[r²SCAN+U] W4MgO12 (P1, no. 1): vibrational free energy at 50 K = 71 meV per atom, vibrational free energy at 100 K = 70 meV per atom, vibrational free energy at 200 K = 61 meV per atom, vibrational free energy at 298 K = 46 meV per atom, vibrational free energy at 600 K = -37 meV per atom, vibrational free energy at 1000 K = -201 meV per atom
[r2SCAN meta-GGA] PtCeH5 (Imm2, no. 44): valence-band separation E_v1 − E_v2 within the VBM spin channel = 0.42 eV
[HSE06 hybrid DFT] Y4CuZn (P4/mmm): calculated band gap = 0.0 eV
[DFT (PBEsol)] Ni2HfSi2 (I4/mmm, no. 139): B_0 = 190 GPa
[r2SCAN meta-GGA] Au3Pd4V (Fmmm, no. 69), -3% biaxial strain in the (001) plane (remark: doubtful: the cells may be in different spin or electronic states, so their differences needn't come from the stated change): lattice strain perpendicular to the (001) planes = 4.511 %
[r2SCAN meta-GGA] RhRuCoV (Pmmm, no. 47): magnetic moment per atom = 0.0 Bohr magnetons per atom
[HSE06 hybrid DFT] KB21H18 (C2, no. 5), H monovacancy, site 4c at 0.24 0.78 0.23: ε(+1/0) − E_v = 3.02 eV, E_c − ε(+1/0) = 2.40 eV, ε(0/-1) − E_v = 3.94 eV, E_c − ε(0/-1) = 1.48 eV
[r²SCAN+U+rVV10] VO2Te (C2/m, no. 12): cell volume per atom = 16 A^3/atom
[r²SCAN+rVV10] Cmc21 Si2N2O(100)/C2/c Nb2O5(100) interface: d_min (film–substrate) = 1.63 angstrom
[r2SCAN meta-GGA] GaZn5Rh6 (Cmmm, no. 65): electric field gradient (EFG) V_zz at gallium nuclei = 0.25 ×10²¹ V/m², quadrupole asymmetry parameter for gallium = 0.73, absolute value of eQV_zz/h at the gallium nucleus = 1.03 MHz, highest ν_NQR(Ga) = 0.557 MHz
[DFT (PBEsol)] Mo2ZrO8 (C2/c, no. 15), -2.4% uniaxial strain along [010]: strain energy E_s = 1.262 meV per atom, uniaxial stress σ (positive in tension) = -1.353 GPa
[r2SCAN meta-GGA] Ga3Cu2Sr2 (C2/m, no. 12): spectral reflectance R(λ) at 450 nm = 50 %, spectral reflectance R(λ) at 550 nm = 58 %, spectral reflectance R(λ) at 633 nm = 57 %, spectral reflectance R(λ) at 650 nm = 57 %
[r2SCAN meta-GGA] ordered HgGeAs0.5P1.5 (C2, no. 5): C46 = -0.4 GPa
[r2SCAN meta-GGA] ZnSeF (C2, no. 5): DOS effective mass m_d* of the conduction band = 1.4 m_0, N_c at 300 K = 4.1e+19 per cm³, energy offset of the second conduction band from the first = 2.36 eV, valence-band hole effective mass = 1.7 m_0, hole density-of-states effective mass = 4.2 m_0, effective density of states for holes at T = 300 K = 2.2e+20 per cm³
[r²SCAN+U] Ni2Fe3VP6O24 (R3, no. 146): magnetization = 0.027 T
[r2SCAN meta-GGA] Sr2AgAu3Ge4 (P-4m2): unscreened Drude plasma frequency ħω_p = 4.93 eV, smallest eigenvalue of the unscreened plasma frequency tensor = 4.23 eV, lowest-energy plasmon = 12.80 eV, plasmonic figure of merit −ε′/ε″ at 633 nm = 0.71, solar energy absorption of an opaque layer = 37 %, T_vis of a 10 nm film = 44 %
[r²SCAN+rVV10] NpBaS3 (Pnma, no. 62): magnetization = 0.25 T
[HSE06 hybrid DFT] Mg3Hg2SSe4 (R3m): ΔE_f = -1.0 eV per atom
[r2SCAN meta-GGA] Ca2Ir4Ge3As (P-4m2): spectral width of the indefinite-permittivity range = 0.00 eV, ⟨ε_2^inter⟩ (800–2500 nm) = 35
[HISS+SOC] Ga3AsSb2 (P3m1), at 2 GPa (remark: doubtful): calculated E_g (direct) = 0.201 eV
[r2SCAN meta-GGA] FeBaAsO (P4/nmm, no. 129): unscreened Drude plasma frequency ħω_p = 1.80 eV, smallest eigenvalue of the unscreened plasma frequency tensor = 0.15 eV, lowest-energy plasmon = 10.95 eV, solar energy absorption of an opaque layer = 71 %, T_vis of a 10 nm film = 67 %, spectral width of the indefinite-permittivity range = 0.18 eV
[r2SCAN meta-GGA] Fe2Mn2Ho2Si2BC (C2/m, no. 12): ΔE_f = -0.5 eV per atom
[r²SCAN+rVV10] SnAuTlTe2 (P2/c, no. 13), Sn-119 Mossbauer data: isomer shift at Sn nuclei (CaSnO3 or SnO2 standard) = 2.97 mm/s, electric quadrupole splitting at the tin nucleus = -1.09 mm/s, electric field gradient (EFG) V_zz at tin nuclei = 13.0 ×10²¹ V/m², quadrupole asymmetry parameter for tin = 0.28
[SCAN] Al4TaZr (F-43m, no. 216): ΔE_f = -0.4 eV per atom
[r²SCAN+U] TlMnInF6 (P-31c): cell volume per atom = 18 A^3/atom
[DFT (PBEsol)] tetragonal MoB: cell volume per atom = 10 A^3/atom [lab value: volume = 10.23 Å³/atom (diffraction)]
[r²SCAN + SOC] AgBSe2 (P-1, no. 2) (remark: The undoped crystal's own electrons and holes change the coefficient by 10 μV/K or more up to 10¹⁸ per cm³ at 900 K, and the second set's often at heavier doping and lower temperature too. Those values hang on the gap, and on giving electrons and holes the same relaxation time. r2SCAN usually makes a gap too narrow. HSE06 gives these bands a gap of 1.67 eV): intrinsic Seebeck coefficient at 600 K with DOS scattering = -756 uV/K, intrinsic Seebeck coefficient at 900 K with DOS scattering = -507 uV/K
[r2SCAN meta-GGA] Sn5Ga3 (Cmmm, no. 65): average atomic basin volume of gallium from Bader analysis = 21.0 Å3, average atomic basin volume of tin from Bader analysis = 26.1 Å3
[r2SCAN meta-GGA] In4YBa3 (P4/mmm, no. 123): Ba 5p orbital occupancy per atom = 5.9, centre of gravity of the occupied Ba 5p states with respect to the Fermi energy = -14.07 eV, Y 4d orbital occupancy per atom = 2.0, centre of gravity of the occupied Y 4d states with respect to the Fermi energy = -1.89 eV, In 5s orbital occupancy per atom = 1.5, centre of gravity of the occupied In 5s states with respect to the Fermi energy = -5.11 eV
[r²SCAN+rVV10] PtSn2S3Se3 (Cm, no. 8), +2% biaxial strain in the (001) plane, other dimensions held: softest optical mode frequency at q = 0 (negative if unstable) = 54.94 1/cm
[r2SCAN meta-GGA] TiCaF6 (R-3, no. 148): electron band mass = 11.00 m_0
[PET-MAD-S 1.6 (machine-learned potential)] PbCdF6 (R-3, no. 148), -1.5% biaxial strain in the (0001) plane: softest optical mode frequency at q = 0 (negative if unstable) = 84.30 1/cm